Experimental results

[measured] TlAgTe (Pnma, 12 atoms per cell, diffraction): conventional cell volume = 329.3 Å³
[measured] TaN (δ, NaCl type, Fm-3m, Z = 4, 298 K): conventional cell volume = 81.52 Å³
[measured] SrCrO3 (cubic perovskite, Pm-3m, Z = 1, synthesised at high pressure): conventional cell volume = 55.73 Å³
[measured] SnTe (rock salt, Fm-3m, 8 atoms per cell): conventional cell volume = 252.4 Å³